Computed values

1. Ni2Te in Cmcm, no. 63: r2SCAN+rVV10 cell volume per atom 17.4 Å3/atom
2. cotunnite-type SnCl2 in Pnma: r2SCAN+rVV10 formation energy per atom -1.21 eV/atom [experimental value: formation enthalpy -325.1 kJ/mol (298 K)]
3. Hf6B3Te4 in R-3m, no. 166: r2SCAN+rVV10 ρ_calc 10.31 g/cm3, formation energy ΔEcp relative to the most competing phases 80 meV/atom, cohesive energy of the solid 6.15 eV/atom, electronic DOS g(EF) 0.53 per eV per atom
4. GeC in R-3m, +2.4% uniaxial strain along [0001]: GLLB-SC electron band mass 0.30 m_e
5. Na2CoH5 in I4mm, no. 107: r2SCAN ρ_calc 2.15 g/cm3, cohesive energy of the solid 2.43 eV/atom
6. zinc-blende InP in F-43m, +2.4% uniaxial strain along [110], other dimensions held: PBEsol harmonic average of the effective mass of holes over crystal directions 0.090 m_e, energy relative to the unstrained structure 4.849 meV/atom, tension-positive uniaxial stress 2.668 GPa [experimental value: unstrained InP (zincblende, F-43m): hole mass 0.6 m_e]
7. Ca2NI in P63/mmc, no. 194: r2SCAN+rVV10 net magnetic moment μ 0.00 Bohr magnetons per atom
8. LiSnP in P4/nmm, no. 129: RPBE (remark: doubtful: it includes the strain energy of another functional's geometry) formation energy per atom -0.05 eV/atom
9. RbBi2F7 in Cmm2, no. 35: PBE computed Eg^dir 4.20 eV
10. zinc blende beryllium selenide in F-43m, no. 216, at a pressure of 12 GPa: LDA cell volume per atom 14.7 Å3/atom
11. BeH2 in P3121: PET-OMAD-S (machine-learned potential) (remark: without LO-TO splitting) maximum zone-center phonon frequency (no LO-TO splitting) 2023 cm-1
12. LaHSe in P63/mmc: PBEsol, with the gap widened to HSE06's optical dielectric constant ε∞ with the gap opened to match HSE06 7.1, ε_static (Eg widened to the HSE06 value) 14.5
13. ordered Ga1.5Al0.5O3 in R3, no. 146: HSE06 computed VBM–CBM gap 5.22 eV [experimental value: Ga1.5Al0.5O3 (alloy, monoclinic beta, C2/m): band gap 5.15 eV (film, XPS energy loss onset)]
14. rock salt yttrium monophosphide in Fm-3m, no. 225: r2SCAN room-temperature resistivity 34.6 μΩ-cm
15. cubic boron arsenide, at a pressure of 12 GPa: GFN1-xTB (tight binding) electron band mass 0.33 m_e
16. W3Ni in Pm-3m, no. 221: PBEsol compression modulus 295 GPa
17. ordered InAs0.25P0.75 in Amm2, no. 38: PET-OMat-S+D3(BJ) (machine-learned potential) formation energy per atom -0.18 eV/atom
18. TlCl in Pm-3m: r2SCAN+rVV10 ρ_calc 7.29 g/cm3, formation energy ΔEcp relative to the most competing phases -217 meV/atom, cohesive energy of the solid 3.05 eV/atom [experimental value: density 7 g/cm³ (cubic, 293 K), cohesive energy 121.7 kcal/mol]
19. B2 CaPd: r2SCAN hyperbolic bandwidth 0.00 eV, chroma C* 18, L* value 85, a* 1, yellowness (b*) 18, minimum plasma frequency over polarization directions 4.81 eV
20. MgSiI4 in P2/c, no. 13, (100) facet: band alignment in G0W0 (on r2SCAN's bands) surface G₀W₀ ionization energy (IE) of the lowest-energy facet 6.42 eV, surface G0W0 electron affinity 3.10 eV
21. KCu3PtO6 in R-3m, no. 166: r2SCAN cell volume per atom 17.5 Å3/atom
22. HgC2O2F3 in P-1, no. 2: r2SCAN+rVV10 ρ_calc 4.81 g/cm3, formation energy ΔEcp relative to the most competing phases 159 meV/atom, cohesive energy of the solid 4.41 eV/atom
23. NbMnB in P-62m, no. 189: r2SCAN ρ_calc 7.97 g/cm3, formation energy ΔEcp relative to the most competing phases 69 meV/atom, cohesive energy of the solid 5.78 eV/atom, electronic DOS g(EF) 0.40 per eV per atom
24. CrB3 in R-3m, no. 166: PBE formation energy per atom -0.30 eV/atom